Computed values

Task: estimate the r²SCAN result for Mn2Ir in Cmcm, orthorhombic.
Answer: vibrational entropy (50 K) 6.9 J/(mol K), vibrational entropy (100 K) 28.2 J/(mol K), vibrational entropy (200 K) 66.9 J/(mol K), vibrational entropy (298 K) 93.9 J/(mol K), vibrational entropy (600 K) 144.6 J/(mol K) and vibrational entropy (1000 K) 182.4 J/(mol K)

Task: estimate the r²SCAN result for Na2CoSe2 in Ibam, orthorhombic.
Answer: vibrational entropy (50 K) 26.0 J/(mol K), vibrational entropy (100 K) 74.0 J/(mol K), vibrational entropy (200 K) 145.5 J/(mol K), vibrational entropy (298 K) 192.0 J/(mol K), vibrational entropy (600 K) 277.5 J/(mol K) and vibrational entropy (1000 K) 340.5 J/(mol K)

Task: estimate the r²SCAN result for cementite-type triiron boride (Fe3B).
Answer: vibrational entropy (50 K) 2.8 J/(mol K), vibrational entropy (100 K) 18.0 J/(mol K), vibrational entropy (200 K) 54.8 J/(mol K), vibrational entropy (298 K) 85.2 J/(mol K), vibrational entropy (600 K) 147.6 J/(mol K) and vibrational entropy (1000 K) 197.2 J/(mol K)

Q: What does r²SCAN give for Zn(NO3)2 (zinc dinitrate) in Pa-3, cubic?
A: The vibrational entropy (50 K) is 16.2 J/(mol K), the vibrational entropy (100 K) is 54.0 J/(mol K), the vibrational entropy (200 K) is 120.6 J/(mol K), the vibrational entropy (298 K) is 171.9 J/(mol K), the vibrational entropy (600 K) is 284.4 J/(mol K) and the vibrational entropy (1000 K) is 384.3 J/(mol K).

Q: What does r2SCAN+rVV10 give for BaSn2S3 in P21/m?
A: The vibrational entropy (50 K) is 36.6 J/(mol K), the vibrational entropy (100 K) is 92.4 J/(mol K), the vibrational entropy (200 K) is 175.2 J/(mol K), the vibrational entropy (298 K) is 230.4 J/(mol K), the vibrational entropy (600 K) is 332.4 J/(mol K) and the vibrational entropy (1000 K) is 408.0 J/(mol K).

In the lab, NaAl(CO3)(OH)2 (Imma) shows a standard entropy of 132 J/(mol K) (298.15 K, evaluated compilation).
Q: What does r²SCAN give for NaAl(CO3)(OH)2 (sodium aluminum hydroxycarbonate) in Imma, orthorhombic?
A: The vibrational entropy (50 K) is 7 J/(mol K), the vibrational entropy (100 K) is 30 J/(mol K), the vibrational entropy (200 K) is 83 J/(mol K), the vibrational entropy (298 K) is 131 J/(mol K), the vibrational entropy (600 K) is 247 J/(mol K) and the vibrational entropy (1000 K) is 353 J/(mol K).

Q: What does r2SCAN+U give for ZnV2O4 in I4_1/a, tetragonal?
A: The vibrational entropy (50 K) is 4.2 J/(mol K), the vibrational entropy (100 K) is 21.7 J/(mol K), the vibrational entropy (200 K) is 70.0 J/(mol K), the vibrational entropy (298 K) is 116.2 J/(mol K), the vibrational entropy (600 K) is 219.8 J/(mol K) and the vibrational entropy (1000 K) is 305.2 J/(mol K).

Q: What does r2SCAN+U give for MnFeF5 in C2/c, monoclinic?
A: The vibrational entropy (50 K) is 17.5 J/(mol K), the vibrational entropy (100 K) is 56.0 J/(mol K), the vibrational entropy (200 K) is 128.1 J/(mol K), the vibrational entropy (298 K) is 184.1 J/(mol K), the vibrational entropy (600 K) is 295.4 J/(mol K) and the vibrational entropy (1000 K) is 382.2 J/(mol K).

Task: estimate the r²SCAN result for Ca2Hf7O16 in R-3, rhombohedral.
Answer: vibrational entropy (50 K) 30 J/(mol K), vibrational entropy (100 K) 123 J/(mol K), vibrational entropy (200 K) 325 J/(mol K), vibrational entropy (298 K) 497 J/(mol K), vibrational entropy (600 K) 875 J/(mol K) and vibrational entropy (1000 K) 1178 J/(mol K)

Q: What does r2SCAN+rVV10 give for SrLa2Se4 in Fd-3m, cubic?
A: The vibrational entropy (50 K) is 51.8 J/(mol K), the vibrational entropy (100 K) is 128.1 J/(mol K), the vibrational entropy (200 K) is 233.8 J/(mol K), the vibrational entropy (298 K) is 301.0 J/(mol K), the vibrational entropy (600 K) is 420.7 J/(mol K) and the vibrational entropy (1000 K) is 509.6 J/(mol K).

Q: What does r2SCAN+rVV10 give for SrInAs in Pnma, orthorhombic?
A: The vibrational entropy (50 K) is 20.4 J/(mol K), the vibrational entropy (100 K) is 54.0 J/(mol K), the vibrational entropy (200 K) is 99.3 J/(mol K), the vibrational entropy (298 K) is 128.1 J/(mol K), the vibrational entropy (600 K) is 179.4 J/(mol K) and the vibrational entropy (1000 K) is 217.5 J/(mol K).

Task: estimate the r²SCAN result for Zn2SnSiAs4 in I-4.
Answer: vibrational entropy (50 K) 31.2 J/(mol K), vibrational entropy (100 K) 90.4 J/(mol K), vibrational entropy (200 K) 191.2 J/(mol K), vibrational entropy (298 K) 262.4 J/(mol K), vibrational entropy (600 K) 396.0 J/(mol K) and vibrational entropy (1000 K) 496.8 J/(mol K)

Task: estimate the r²SCAN result for BaB2S6 in Cmce, orthorhombic.
Answer: vibrational entropy (50 K) 28.8 J/(mol K), vibrational entropy (100 K) 75.6 J/(mol K), vibrational entropy (200 K) 158.4 J/(mol K), vibrational entropy (298 K) 223.2 J/(mol K), vibrational entropy (600 K) 360.0 J/(mol K) and vibrational entropy (1000 K) 469.8 J/(mol K)

Q: What does r²SCAN give for PbHfO3 in Pbam?
A: The vibrational entropy (50 K) is 20.5 J/(mol K), the vibrational entropy (100 K) is 51.0 J/(mol K), the vibrational entropy (200 K) is 103.0 J/(mol K), the vibrational entropy (298 K) is 142.0 J/(mol K), the vibrational entropy (600 K) is 220.5 J/(mol K) and the vibrational entropy (1000 K) is 282.5 J/(mol K).

Task: estimate the r2SCAN+rVV10 result for Ge2TeSe in Pm, monoclinic.
Answer: vibrational entropy (50 K) 27.2 J/(mol K), vibrational entropy (100 K) 72.0 J/(mol K), vibrational entropy (200 K) 133.2 J/(mol K), vibrational entropy (298 K) 171.2 J/(mol K), vibrational entropy (600 K) 240.0 J/(mol K) and vibrational entropy (1000 K) 290.8 J/(mol K)

Task: estimate the r2SCAN+rVV10 result for SbAsTe3 in C2/m, monoclinic.
Answer: vibrational entropy (50 K) 47.0 J/(mol K), vibrational entropy (100 K) 108.0 J/(mol K), vibrational entropy (200 K) 186.5 J/(mol K), vibrational entropy (298 K) 234.5 J/(mol K), vibrational entropy (600 K) 320.5 J/(mol K) and vibrational entropy (1000 K) 384.0 J/(mol K)

When MgSe (phase not stated) is measured, the standard entropy is 62.8 J/(mol K) (298 K).
Q: What does r²SCAN give for NiAs-type magnesium selenide (MgSe)?
A: The vibrational entropy (50 K) is 4.8 J/(mol K), the vibrational entropy (100 K) is 19.6 J/(mol K), the vibrational entropy (200 K) is 45.8 J/(mol K), the vibrational entropy (298 K) is 63.8 J/(mol K), the vibrational entropy (600 K) is 97.4 J/(mol K) and the vibrational entropy (1000 K) is 122.6 J/(mol K).

Q: What does r²SCAN give for TiGe2O6 in C2/c, monoclinic?
A: The vibrational entropy (50 K) is 10.8 J/(mol K), the vibrational entropy (100 K) is 39.6 J/(mol K), the vibrational entropy (200 K) is 103.5 J/(mol K), the vibrational entropy (298 K) is 160.2 J/(mol K), the vibrational entropy (600 K) is 288.0 J/(mol K) and the vibrational entropy (1000 K) is 394.2 J/(mol K).

Q: What does r²SCAN give for LaGe (lanthanum monogermanide) in Cmcm, orthorhombic?
A: The vibrational entropy (50 K) is 11.0 J/(mol K), the vibrational entropy (100 K) is 33.0 J/(mol K), the vibrational entropy (200 K) is 63.4 J/(mol K), the vibrational entropy (298 K) is 82.4 J/(mol K), the vibrational entropy (600 K) is 116.8 J/(mol K) and the vibrational entropy (1000 K) is 142.2 J/(mol K).

Q: What does r²SCAN give for Ba2PdH4 in Pnma, orthorhombic?
A: The vibrational entropy (50 K) is 29.4 J/(mol K), the vibrational entropy (100 K) is 70.0 J/(mol K), the vibrational entropy (200 K) is 127.4 J/(mol K), the vibrational entropy (298 K) is 170.1 J/(mol K), the vibrational entropy (600 K) is 264.6 J/(mol K) and the vibrational entropy (1000 K) is 345.1 J/(mol K).

Q: What does r2SCAN+rVV10 give for Fe2SeS in P4mm, tetragonal?
A: The vibrational entropy (50 K) is 13.6 J/(mol K), the vibrational entropy (100 K) is 39.6 J/(mol K), the vibrational entropy (200 K) is 87.6 J/(mol K), the vibrational entropy (298 K) is 122.4 J/(mol K), the vibrational entropy (600 K) is 188.8 J/(mol K) and the vibrational entropy (1000 K) is 239.2 J/(mol K).

Q: What does r²SCAN give for AuGaS2 in R-3m?
A: The vibrational entropy (50 K) is 23.2 J/(mol K), the vibrational entropy (100 K) is 52.4 J/(mol K), the vibrational entropy (200 K) is 100.0 J/(mol K), the vibrational entropy (298 K) is 134.4 J/(mol K), the vibrational entropy (600 K) is 200.0 J/(mol K) and the vibrational entropy (1000 K) is 250.4 J/(mol K).

Task: estimate the r2SCAN+U result for Ba2Co(BO3)2 in C2/m, monoclinic.
Answer: vibrational entropy (50 K) 21 J/(mol K), vibrational entropy (100 K) 68 J/(mol K), vibrational entropy (200 K) 158 J/(mol K), vibrational entropy (298 K) 229 J/(mol K), vibrational entropy (600 K) 381 J/(mol K) and vibrational entropy (1000 K) 509 J/(mol K)

Q: What does r²SCAN give for KAuO in I4/mmm, tetragonal?
A: The vibrational entropy (50 K) is 17.1 J/(mol K), the vibrational entropy (100 K) is 41.7 J/(mol K), the vibrational entropy (200 K) is 77.7 J/(mol K), the vibrational entropy (298 K) is 102.9 J/(mol K), the vibrational entropy (600 K) is 151.5 J/(mol K) and the vibrational entropy (1000 K) is 189.0 J/(mol K).

Q: What does r2SCAN+U give for InCrTeO6 in P-31c, trigonal?
A: The vibrational entropy (50 K) is 6.3 J/(mol K), the vibrational entropy (100 K) is 29.7 J/(mol K), the vibrational entropy (200 K) is 89.1 J/(mol K), the vibrational entropy (298 K) is 145.8 J/(mol K), the vibrational entropy (600 K) is 275.4 J/(mol K) and the vibrational entropy (1000 K) is 383.4 J/(mol K).

Q: What does r²SCAN give for ZnAlCr4S8 in F-43m, cubic?
A: The vibrational entropy (50 K) is 17 J/(mol K), the vibrational entropy (100 K) is 78 J/(mol K), the vibrational entropy (200 K) is 223 J/(mol K), the vibrational entropy (298 K) is 337 J/(mol K), the vibrational entropy (600 K) is 564 J/(mol K) and the vibrational entropy (1000 K) is 739 J/(mol K).

Q: What does r2SCAN+rVV10 give for defect chalcopyrite HgIn2Te4 in I-4?
A: The vibrational entropy (50 K) is 77.0 J/(mol K), the vibrational entropy (100 K) is 161.0 J/(mol K), the vibrational entropy (200 K) is 269.5 J/(mol K), the vibrational entropy (298 K) is 336.7 J/(mol K), the vibrational entropy (600 K) is 457.1 J/(mol K) and the vibrational entropy (1000 K) is 546.0 J/(mol K).

Q: What does r²SCAN give for Sm3Ga5O12 (SmGG) in Ia-3d, cubic?
A: The vibrational entropy (50 K) is 20 J/(mol K), the vibrational entropy (100 K) is 86 J/(mol K), the vibrational entropy (200 K) is 242 J/(mol K), the vibrational entropy (298 K) is 380 J/(mol K), the vibrational entropy (600 K) is 682 J/(mol K) and the vibrational entropy (1000 K) is 924 J/(mol K).

Q: What does r2SCAN+U give for LiCo(SO4)F (lithium cobalt fluorosulfate) in P-1, triclinic?
A: The vibrational entropy (50 K) is 8.8 J/(mol K), the vibrational entropy (100 K) is 34.4 J/(mol K), the vibrational entropy (200 K) is 92.0 J/(mol K), the vibrational entropy (298 K) is 140.8 J/(mol K), the vibrational entropy (600 K) is 252.0 J/(mol K) and the vibrational entropy (1000 K) is 345.6 J/(mol K).

When Mg2V2O7 (triclinic, P-1) is measured, the standard entropy is 200.4 J/(mol K) (298 K).
Q: What does r²SCAN give for Mg2V2O7 (magnesium pyrovanadate) in C2/m, monoclinic?
A: The vibrational entropy (50 K) is 13 J/(mol K), the vibrational entropy (100 K) is 47 J/(mol K), the vibrational entropy (200 K) is 129 J/(mol K), the vibrational entropy (298 K) is 200 J/(mol K), the vibrational entropy (600 K) is 359 J/(mol K) and the vibrational entropy (1000 K) is 491 J/(mol K).

Q: What does r²SCAN give for La2Rh2In in P4/mbm?
A: The vibrational entropy (50 K) is 52.5 J/(mol K), the vibrational entropy (100 K) is 119.5 J/(mol K), the vibrational entropy (200 K) is 200.5 J/(mol K), the vibrational entropy (298 K) is 249.0 J/(mol K), the vibrational entropy (600 K) is 336.0 J/(mol K) and the vibrational entropy (1000 K) is 399.5 J/(mol K).

Q: What does r²SCAN give for Sc3MgO in Pm-3m, cubic?
A: The vibrational entropy (50 K) is 4.5 J/(mol K), the vibrational entropy (100 K) is 27.0 J/(mol K), the vibrational entropy (200 K) is 80.5 J/(mol K), the vibrational entropy (298 K) is 122.5 J/(mol K), the vibrational entropy (600 K) is 204.0 J/(mol K) and the vibrational entropy (1000 K) is 266.5 J/(mol K).